Calculated properties

compound, symmetry, system, method, average volume per atom [Å³ per atom], measured
ZrTiN2, C2/m, -, SevenNet-0 (machine-learned potential), 11.1, -
TiMn7Ge4, C2/m, -, PBEsol, 12.4, -
La2Pd2GeP, P-6m2, -, r²SCAN, 22.1, -
Ca8La8Co7PdNb8O48, P1, -, HSE06, 12.5, -
MgCd2P2, P-3m1, -, PBEsol, 20.1, -
WPt3Zn2, P4/mmm, -, r²SCAN, 14.6, -
La3PdGa3, C2/m, -, r²SCAN, 25.9, -
Na2In2SiS6, Cc, -, r2SCAN+rVV10, 24.5, "volume 24.43 Å³/atom (293 K, diffraction)"
MgCd3OTe3, Pm, -, r²SCAN, 28.8, -
MgLa2CoCd, P4/mmm, -, PBEsol, 26.3, -
CsGdZnTe3, Cmcm, -, B3LYP, 40.4, "volume 35.98 Å³/atom (153 K, diffraction)"
Ra2PbThO6, R-3, -, r²SCAN, 17.6, -
NdPdTl, P-62m, -, r²SCAN, 23.5, volume 22.92 Å³/atom (diffraction)
CsLu(AsO4)F, Pna21, -, HSEsol, 18.2, -
LaPd2SnAs, P4/nmm, -, r²SCAN, 21.4, -
zincblende cadmium selenide, F-43m, ε_biax = -3% in the (111) plane, LDA, 26.1, unstrained CdSe (P63mc): volume 28.05 Å³/atom (diffraction)
RbRh2Sb2, I4/mmm, -, r2SCAN+rVV10, 26.0, -
MgHf2Al3, P63/mmc, -, r²SCAN, 18.0, -
LaYO2, R-3m, under an applied pressure of 3 GPa, PBEsol, 19.8, -
Ac2NpPuN6, P21/c, -, r²SCAN, 15.6, -
SrGeSSe, P4/mmm, -, MS0, 26.0, -
Mn2Fe3Pt2Co, Pmm2, -, HSE06, 14.0, -
RhSF, P3m1, -, r2SCAN+rVV10, 14.9, -
GaMoTe2, C2/m, -, r2SCAN+rVV10, 30.4, -
Nb4Co2N, Fd-3m, -, r²SCAN, 13.9, -
MgHf(SO4)3, R3c, -, r²SCAN, 14.5, -
molybdenum disulfide (MoS2), P42/mnm, -, WC, 18.0, MoS2 (R3m): volume 17.61 Å³/atom (diffraction)
ZnAl2SnP4, I-42m, -, r²SCAN, 21.5, -
Zr2TiGeO8, Imm2, -, PBEsol, 11.3, -
ordered Hg0.5Cd0.5S, Cm, -, Stillinger-Weber (force field), 25.0, -
Ag5Al, P4/mmm, -, MS-B86bl, 16.8, -
In3WO6, Amm2, -, r²SCAN, 16.1, -